Simulation summary

AuRhSe4 (space group P2/m)
functional: r²SCAN
average volume per atom: 22.1 Å³ per atom

Zn2Si2AsP3 (space group C2), (100)-oriented surface, terminated by half a layer of AsP, with ZnSi beneath, from the bulk band edges
functional: r²SCAN
surface ionization potential (IP): 5.73 eV

Rb2AgI3 (space group Pnma)
functional: r²SCAN+rVV10
Ag–I nearest-neighbor distance: 2.84 angstrom
Rb–I nearest-neighbor distance: 3.59 angstrom

Zn2La2CuAgP4 (space group Cm)
functional: MACE-MPA-0 (machine-learned potential)
VRH shear modulus G: 34.17 GPa
modulus of elasticity (Hill average): 89.59 GPa
Poisson's ratio νH in the Hill approximation: 0.311
polycrystalline longitudinal elastic wave velocity vl: 4.648 km s⁻¹
shear sound speed (polycrystalline): 2.435 km s⁻¹
θD from the mean sound velocity: 297.4 K

cubic V3Ge (110) on top of cubic BaO (100)
functional: r²SCAN+rVV10
remark: this method failed a lab check: work of separation
W_sep: 2.01 J/m^2

L12 Fe3Ga
functional: r²SCAN, with independent particles
film extinction coefficient at 365 nm: 2.70
real part of the film's complex refractive index at 365 nm: 1.74

GeSbTe3 (space group R3m)
functional: optB86b-vdW
enthalpy of formation: -0.07 eV/atom

WTa2Mo3 (space group Cmm2)
functional: r²SCAN+SOC
enthalpy of formation: -0.04 eV/atom

Ba3BiI3 (space group Pm-3m)
functional: r²SCAN+rVV10 shifted to the HSE06 gap
direct absorption coefficient at 589 nm: 13 per μm
ideal solar cell efficiency η (thickness L = 0.5 μm, direct absorption): 32.8 %

Li9CrN5 (space group P-1)
functional: r²SCAN
distance to the convex hull: 4 meV atom⁻¹
crystal binding energy relative to isolated atoms: 3.48 eV/atom
volumetric mass density: 2.27 g/cm3

Mg2Rh3Al5 (space group C2/c)
functional: r²SCAN
intensity reflection coefficient at 450 nm: 49 %
intensity reflection coefficient at 550 nm: 53 %
intensity reflection coefficient at 633 nm: 56 %
intensity reflection coefficient at 650 nm: 56 %

Cr4SnS8 (space group F-43m), ↑↑ spin arrangement
functional: LDA
magnetic moment: 0.88 Bohr magnetons per atom

ScIrSi (space group Pnma)
functional: r²SCAN
enthalpy of formation: -1.23 eV/atom

B20 nickel monosilicide
functional: r²SCAN
average volume per atom: 11.1 Å³ per atom
measured: NiSi (Pnma): volume 12.10 Å³/atom (diffraction)

Bi2TiO5 (space group Cmcm)
functional: r²SCAN
distance to the convex hull: 114 meV atom⁻¹
crystal binding energy relative to isolated atoms: 4.90 eV/atom
volumetric mass density: 7.15 g/cm3
spin-orbit-corrected formation energy per atom: -1.854 eV/atom

ScNb3(PO4)6 (space group R3), electrons
functional: r²SCAN + SOC
remark: The electrons are so heavy that they may hop rather than move in bands, which the calculation assumes
Seebeck coefficient S at T = 900 K and doping concentration 1e+18 cm⁻³: -797 uV/K
Seebeck coefficient S at T = 900 K and doping concentration 1e+19 cm⁻³: -599 uV/K
Seebeck coefficient S at T = 900 K and doping concentration 1e+20 cm⁻³: -400 uV/K
Seebeck coefficient S at T = 900 K and doping concentration 1e+21 cm⁻³: -199 uV/K

a-Y40O60, C dopant on an O site, avg. over sites
functional: HSE06
remark: this method missed its lab check; a learned potential made the glass
vertical level position in the gap measured from EV, charge change +2 to +1: 4.07 eV
E_CBM − ε_vert(+2→+1): 1.13 eV
vertical level position in the gap measured from EV, charge change +1 to +2: 1.63 eV
E_CBM − ε_vert(+1→+2): 3.57 eV
vertical level position in the gap measured from EV, charge change +1 to 0: 4.59 eV
E_CBM − ε_vert(+1→0): 0.61 eV

KCuSc2S4 (space group Cmcm)
functional: r²SCAN
electron effective mass mn* (density of states): 1.5 m₀
electron effective density of states (Nc) at 300 K: 4.6e+19 per cm³
energy separation to the next conduction band: 0.00 eV
hole eff. mass: 0.77 m₀
density of states effective mass of holes: 0.94 m₀
hole effective density of states (Nv) at 300 K: 2.3e+19 per cm³

Ti8Nb (space group P6/mmm)
functional: PBEsol
average volume per atom: 16.6 Å³ per atom

MgTe–AlSb heterointerface, (110) orientation, at the in-plane lattice constant of In0.375Al0.625Sb
functional: HSE06 + SOC
remark: this method failed a lab check: barrier for electrons
band offset CBM(second layer) − CBM(first layer): -0.337 eV

Ca2Ru2O7 (space group Ima2)
functional: r²SCAN
pressure coefficient of the highest-frequency mode: 5.7 cm-1/GPa
mode Grüneisen parameter γ of the highest optical phonon: 1.09
B0: 156 GPa

Rh (111) bonded to BaO (001)
functional: r²SCAN+rVV10
remark: this method failed a lab check: a work of adhesion's change between two substrates
W_sep: 1.10 J/m^2
work of adhesion (lesser of the work of separation and twice the metal surface energy): 1.10 J/m^2
Young's contact angle: 126 deg

LuInBr6 (space group C2)
functional: r²SCAN+rVV10
average net Bader charge per Lu atom: 2.04 e
average net Bader charge per In atom: 1.53 e
average net Bader charge per Br atom: -0.60 e

CoFeTa4O12 (space group Cmmm), at 300 K
functional: r²SCAN+U
wavenumber below which vibrational modes carry 50% of the heat current: 73 1/cm
wavenumber below which vibrational modes carry 90% of the heat current: 246 1/cm